DFT results

At the PET-OMat-S (machine-learned potential) level, orthorhombic MoZr2Ge6 in C222, no. 21 shows a V/N of 17.3 Å³/atom.
At the BEEF-vdW level, LaY3O in P4/mmm shows a V/N of 25.7 Å³/atom.
According to r2SCAN meta-GGA, monoclinic Sn3Pt2Sr3 in C2/m, no. 12 has a V/N of 28.4 Å³/atom.
At the HSE03+SOC level, BaAu2As2 in P21/m shows a V/N of 23.0 Å³/atom.
At the PET-OMat-S (machine-learned potential) level, MoRu4Al3 in P4/mmm shows a V/N of 13.9 Å³/atom.
At the DFT-LDA level, MgIr2In in Fm-3m shows a V/N of 15.3 Å³/atom.
At the Stillinger-Weber (force field) level, monoclinic Cd3TeS2 in C2, no. 5 (remark: doubtful) shows a V/N of 26.6 Å³/atom.
According to r2SCAN+rVV10, rhombohedral zinc phosphorus triselenide (Zn2P2Se6) in R-3, no. 148 has a V/N of 22.8 Å³/atom.
According to r2SCAN+rVV10, Y5Bi4Sb in I4/m has a V/N of 30.8 Å³/atom.
According to PET-OMAD-S (machine-learned potential), Si2GeSn in R3m (at 8 GPa) has a V/N of 21.7 Å³/atom.
According to GGA-PBEsol, monoclinic ZnHg2MgTeS3 in Cm, no. 8 has a V/N of 25.1 Å³/atom.
According to r2SCAN+U, V2P5O16 in P2/c has a V/N of 13.9 Å³/atom.
At the r2SCAN meta-GGA level, tetragonal Ni9Co2Fe in P4/mmm, no. 123 shows a V/N of 10.7 Å³/atom.
According to r2SCAN meta-GGA, hexagonal Cu2Co3Y in P6/mmm, no. 191 has a V/N of 14.1 Å³/atom.
According to r2SCAN+U, Na2WF6 in P42/mnm has a V/N of 14.1 Å³/atom.
According to optPBE-vdW, TiTa2V3C3 in P3m1 has a V/N of 12.4 Å³/atom.
At the GGA-PBEsol level, Ga3InAlN5 in R3m shows a V/N of 9.8 Å³/atom.
According to BLYP, MgRhGa in P-62m has a V/N of 17.4 Å³/atom.
According to r2SCAN meta-GGA, tetragonal MnNaSb in P4/nmm, no. 129 (remark: not the ground state) has a V/N of 27.5 Å³/atom.
At the GGA-PBEsol level, B5N3PAs in Imm2 (+4.5% biaxial strain in the (100) plane) shows a V/N of 8.8 Å³/atom.
According to r2SCAN meta-GGA, tetragonal Pt2CeSi2 in P4/nmm, no. 129 has a V/N of 17.8 Å³/atom.
According to r2SCAN meta-GGA, hexagonal Mo2Ti3N5 in P6_3/mmc, no. 194 has a V/N of 9.7 Å³/atom.
According to HSE06+D3, monoclinic ZrHf2SSe5 in Cm, no. 8 has a V/N of 25.2 Å³/atom.
According to r2SCAN meta-GGA, layered perovskite Ti3La2Na2O10 has a V/N of 12.4 Å³/atom. Experiment gives Ti3La2Na2O10 (I4/mmm) a volume of 12.36 Å³/atom (diffraction).
According to r2SCAN meta-GGA, monoclinic Pd2Ni2TiHf2As4 in Pm, no. 6 has a V/N of 16.3 Å³/atom.
At the r2SCAN meta-GGA level, tetragonal ZnCoTi in P4mm, no. 99 shows a V/N of 13.5 Å³/atom.
According to SOGGA11, rhombohedral MgPb3Se4 in R-3m, no. 166 has a V/N of 26.5 Å³/atom.
At the GGA-PBEsol level, rhombohedral ordered Cd0.6Hg0.4S in R3m, no. 160 shows a V/N of 25.0 Å³/atom.
At the LAK level, YbPO4 in I41/amd shows a V/N of 11.8 Å³/atom. In experiments on it, the volume is 11.52 Å³/atom (diffraction).
At the r2SCAN meta-GGA level, tetragonal Ni4MgP3 in P4/mmm, no. 123 shows a V/N of 12.6 Å³/atom.
At the r2SCAN meta-GGA level, hexagonal Ga3InZn2Mg12 in P-6, no. 174 shows a V/N of 19.9 Å³/atom.
According to r2SCAN meta-GGA, hexagonal ZnMgY in P6_3/mmc, no. 194 has a V/N of 22.3 Å³/atom.